Simulation summary

| Formula | Space group | Case | Functional | Remark | Calculated min. direct gap [eV] | lab value |
|---|---|---|---|---|---|---|
| hexagonal dilithium peroxide | P-6m2, no. 187 | - | hybrid DFT (HSE06) | - | 4.319 | LiO (P63/mmc): optical gap = 3.0 eV (powder, 295 K, UV/Vis diffuse reflectance) |
| tetragonal dizinc stannate | I-42m, no. 121 | - | r2SCAN0 | - | 3.751 | - |
| monoclinic AlHgInS$_2$Te$_2$ | C2, no. 5 | - | HSE06@PBE | - | 1.508 | - |
| trigonal Cu$_2$GeS$_4$Sr | P3$_2$21, no. 154 | [11-20] axis strained uniaxially by +4.5% | hybrid DFT (HSE06) | - | 2.400 | - |
| monoclinic Pb$_3$SSn$_3$Te$_5$ | Cm, no. 8 | - | M05-2X | doubtful | 2.261 | - |
| tetragonal Li$_2$Mg$_2$PSb | P4mm, no. 99 | - | hybrid DFT (HSE06) | - | 1.385 | - |
| monoclinic Ba$_2$PbSrTe$_4$ | P2/m, no. 10 | - | hybrid DFT (HSE06) | - | 2.631 | - |
| orthorhombic BrH$_4$ILi$_2$O$_2$ | Pmm2, no. 25 | [001] axis strained uniaxially by -0.5% | evGW@r2SCAN | - | 7.239 | - |
| In$_2$PSb | - | film, in (110) orientation,, ≈9-Å-thick layer | hybrid DFT (HSE06) | - | 1.680 | - |
| germanium(IV) nitride | - | film, in (0001) orientation,, thickness of about 8 Å, with substitution of the outermost N by Sb | HSEsol | - | 1.330 | - |
| rhombohedral AgBr$_2$Cs | R-3m, no. 166 | - | hybrid DFT (HSE06) | - | 3.685 | - |
| tetragonal AsBiCa$_2$Cs$_2$ | P4mm, no. 99 | - | hybrid DFT (HSE06) | - | 1.772 | - |